compound; space group; system; theory; remark; result; experiment
BaP15; P-1; at T = 600 K; r2SCAN+rVV10; -; "median heat-carrier speed in the least thermally conductive direction 1.5 km s⁻¹; median phonon lifetime (heat-carrying modes, minimum-κ direction) 9.0 ps"; -
SnHg2F8; C2/m; -; r2SCAN shifted to the HSE06 gap; -; "refractive index along the b axis at 589 nm 1.61; n(589 nm) at 44° from c 1.67; refractive index at 589 nm for light polarized at 25° to a 1.68"; -
Sn3Ga3Sc2; Pmmm; -; r²SCAN; -; "mean Sc Bader volume 12.5 Å3; mean Ga Bader volume 21.1 Å3; mean Sn Bader volume 26.0 Å3"; -
Mg2As2O7·2H2O; P2_1/c; -; r²SCAN; -; "distance to the convex hull 0.0 meV atom⁻¹; cohesion energy 4.30 eV atom⁻¹; density ρ 3.30 g/cm3"; MgHAsO4(H2O)0.5 (alloy, monoclinic): density 3.155 g/cm³ (288 K, synthetic, specific gravity)
GaCoFeZr; F-43m; -; GGA-PBEsol; -; "elastic stiffness c44 99.86 GPa; Voigt-Reuss-Hill Poisson ratio ν_VRH 0.283; isotropic aggregate V_P 6.096 km s⁻¹; speed of sound (shear waves, polycrystal) 3.352 km s⁻¹; θ_D from elastic constants 470.5 K"; -
Al2Ag2SeS3; C2; -; r²SCAN; -; "dE_g/dP 53.5 meV/GPa; calculated ∂E_g/∂(ln V) -3.57 eV; calculated dE_g^dir/d ln V -3.21 eV; inverse volume compressibility 66.7 GPa"; -
K2AsBr5; I4mm; -; r2SCAN+rVV10; -; "m_n* parallel to the (001) plane 0.52 m_e; c-axis electron effective mass 0.83 m_e"; -
Ca6PdAg5; Cmmm; -; r²SCAN; -; "N_3d(E_F) of Ca in states/(eV·Ca atom) 0.80; N_4d(E_F) of Pd in states/(eV·Pd atom) 0.097; N_4d(E_F) of Ag in states/(eV·Ag atom) 0.029"; -
AgSeF6; Fm-3m; -; r²SCAN; -; "phonon free energy F_ph(50 K) 38 meV atom⁻¹; phonon free energy F_ph(100 K) 33 meV atom⁻¹; phonon free energy F_ph(200 K) 14 meV atom⁻¹; phonon free energy F_ph(298 K) -15 meV atom⁻¹; phonon free energy F_ph(600 K) -145 meV atom⁻¹; phonon free energy F_ph(1000 K) -376 meV atom⁻¹"; -
NbNaO2; P6_3/mmc; -; r²SCAN; -; enthalpy of formation -2.47 eV atom⁻¹; -
AgMgGd; P-62m; -; r²SCAN; -; "elastic stiffness constant C11 84.1 GPa; elastic stiffness constant C12 38.7 GPa; elastic stiffness constant C13 52.1 GPa; elastic stiffness constant C33 75.8 GPa; elastic stiffness constant C44 31.8 GPa"; -
Ga2Pd3; I4/mmm; -; r²SCAN; -; "N_4d(E_F) of Pd in states/(eV·Pd atom) 0.23; N_4s(E_F) of Ga in states/(eV·Ga atom) 0.069; N_4p(E_F) of Ga in states/(eV·Ga atom) 0.28"; -
V2CrNi9; P4/mmm; -; r²SCAN; -; "CIELAB lightness 86; CIELAB a* (+ red, − green) 0.00; b* value -1; CIELAB chroma C* 1"; -
LiGaN4H8; P2_1; valence-band holes; r2SCAN+SOC; -; "peak relaxation-time-normalized power factor at room temperature 6.7 ×10¹⁰ W/(m K² s); peak relaxation-time-normalized power factor at 600 K 11 ×10¹⁰ W/(m K² s); peak relaxation-time-normalized power factor at 900 K 12 ×10¹⁰ W/(m K² s)"; -
Zn3Al7; C2/m; -; r²SCAN; -; "imaginary part of the interband dielectric function at 3 eV 8.6; imaginary part of the interband dielectric function at 5 eV 1.4"; -
NpBa2Na3O6; C2/m; -; r2SCAN+U; -; saturation magnetisation μ_0M_s 0.11 T; -
Cu2Pt5Zr; I4/mmm; -; GGA-PBEsol; -; average volume per atom 14.6 Å³ per atom; -
PbTl8; I4/mmm; -; r²SCAN; -; "Drude plasma energy ħΩ_p 6.89 eV; root mean square (RMS) electron velocity on the Fermi surface 11.0 ×10⁵ m/s; ρ·λ 12.1 ×10⁻¹⁶ Ω m²; lowest Drude plasma frequency 6.83 eV; largest intraband plasma frequency 7.00 eV; ρ_0λ along the best axis 11.1 ×10⁻¹⁶ Ω m²"; -
InRb3I4; Cmmm; -; SCAN; -; calculated energy band gap 3.37 eV; -
Ba4Te3Se; Cmmm; at T = 600 K; r2SCAN+rVV10; -; "a-axis κ_ph within one 100 nm crystallite 1.8 W/mK; lattice thermal conductivity κ_L of an individual 100 nm crystallite along the b axis 1.6 W/mK; single-grain lattice thermal conductivity κ_l (c axis, 100 nm grain) 1.8 W/mK"; -
In2ZnPdIr2Hf3; Amm2; -; GGA-PBEsol; -; "optical reflectivity at a wavelength of 589 nm 50.48 %; index of refraction n for 589 nm light 3.670; imaginary refractive index (589 nm) 2.799; index of refraction n for 193 nm light 1.351; imaginary refractive index (193 nm) 2.266"; -
Fd-3m Si(110) on Pnma Bi2S3(100); -; -; r2SCAN+rVV10 with HSE06 band edges; -; "band offset VBM(Si) − VBM(Bi2S3) 0.588 eV; band offset CBM(Si) − CBM(Bi2S3) 0.0776 eV"; -
PdO2; P-3m1; -; PBEsol+DMFT; -; "max. long-lived d moment (PM state) 0.023 μB; maximum short-time (τ = 0) d-shell moment 1.110 μB"; -
Ni3Sb2Te2; C2/m; -; r²SCAN; -; "V_zz at the Sb nucleus 12.8 ×10²¹ V/m²; asymmetry parameter η of the Sb EFG tensor 0.15; magnitude of e²qQ/h at the Sb site 169 MHz; highest NQR transition frequency for Sb 50.3 MHz; V_zz at the Te nucleus -19.5 ×10²¹ V/m²; asymmetry parameter η of the Te EFG tensor 0.38"; -
Ga2Mg3Ba2; C2/m; -; r²SCAN; -; "Drude plasma energy ħΩ_p 3.26 eV; root mean square (RMS) electron velocity on the Fermi surface 5.15 ×10⁵ m/s; ρ·λ 25.4 ×10⁻¹⁶ Ω m²; lowest Drude plasma frequency 2.27 eV; largest intraband plasma frequency 3.72 eV; ρ_0λ along the best axis 19.6 ×10⁻¹⁶ Ω m²"; -
Ag4BaGe; Cmcm; -; r²SCAN; -; "absorption cross section per unit volume of a small sphere in water from 400 to 700 nm 23 μm²/μm³; absorption cross section per unit volume of a small sphere in water from 700 to 1350 nm 5.1 μm²/μm³"; -
WMoSe3S; P-6m2; -; r2SCAN+rVV10 and r2SCAN; -; "frequency of the most intense IR-active phonon 290 1/cm; intensity of the strongest IR band 90.1 km/mol; infrared intensity sum 118 km/mol; largest ω_LO among the polar modes 423 1/cm"; -
CrHf2Pd; Fm-3m; -; PET-OMat-S (machine-learned potential); without LO-TO splitting; highest Γ-point phonon frequency 188 1/cm; -
Sn2SrBaN4; P222_1; (2+2) SL; r²SCAN; -; hole eff. mass (directional harmonic avg.) 1.119 m_e; -
Np4SO3; Pm-3m; -; r²SCAN; doubtful; "mean density of states in a window of roughly ±0.4 eV centred on E_F 0.970 states/eV per atom; degree of spin polarisation around E_F 52.78 %; enthalpy of mixing ΔH_mix from the Fm-3m end members NpS and NpO 135.2 meV atom⁻¹"; -
RhLaH2; P4/mmm; -; r²SCAN; -; "V_zz at the H nucleus 0.43 ×10²¹ V/m²; asymmetry parameter η of the H EFG tensor 0.09; magnitude of e²qQ/h at the H site 0.030 MHz; highest NQR transition frequency for H 0.023 MHz"; -
MoSr3N4; C2/c; -; r²SCAN; -; average volume per atom 18.8 Å³ per atom; volume 18.70 Å³/atom (293 K, diffraction)